r2SCAN gives the silver thallium antimonide Ag$_{2}$TlSb (P$\bar{6}$m2) a calculated band gap E$_{g}$ of 0.00 eV.
HSE06 predicts that the yttrium silver oxide YAgO$_{2}$ (R$\bar{3}$m) has a calculated band gap E$_{g}$ of 3.83 eV.
WC gives CaMg2Sb2 (P-3m1) a calculated band gap E$_{g}$ of 0.71 eV.
PBEsol predicts that the thallium barium lead oxide TlBa$_{2}$PbO$_{6}$ (R$\bar{3}$) has a calculated band gap E$_{g}$ of 0.00 eV.
DD-r²SCANH with spin-orbit coupling gives Sr$_{2}$(NO$_{3}$)(OH)$_{3}$ (P$\bar{6}$2m) a calculated band gap E$_{g}$ of 6.99 eV.
HSE06@PBE predicts that PbFCl-type CaFCl (+3% biaxial strain in (001), no Poisson relaxation) has a calculated band gap E$_{g}$ of 7.42 eV.
HSE06 predicts that the actinium zirconium selenide Ac$_{2}$ZrSe$_{5}$ (Pnma) has a calculated band gap E$_{g}$ of 1.71 eV.
As measured, Na3PS4 (P-421c) has a band gap of 4.05 eV (powder, UV-vis diffuse reflectance). PBE predicts that tetragonal Na3PS4 (P-421c) has a calculated band gap E$_{g}$ of 2.25 eV.
HSE06 gives MgSc$_{2}$Te$_{2}$Br$_{4}$ (C2/m) a calculated band gap E$_{g}$ of 1.78 eV.
PBE0 predicts that Sc2AlN3 (I4/mmm) (+4.5% uniaxial strain along [001]) has a calculated band gap E$_{g}$ of 2.15 eV.
LDA gives an ultrathin sheet of indium aluminum telluride InAlTe$_{3}$ (Cm) (1 monolayer) (remark: doubtful: the gap is so narrow that the bands may be crossed or inverted) a calculated band gap E$_{g}$ of 0.06 eV.
r2SCAN gives Rb2MnAs2 (Ibam) a calculated band gap E$_{g}$ of 0.00 eV.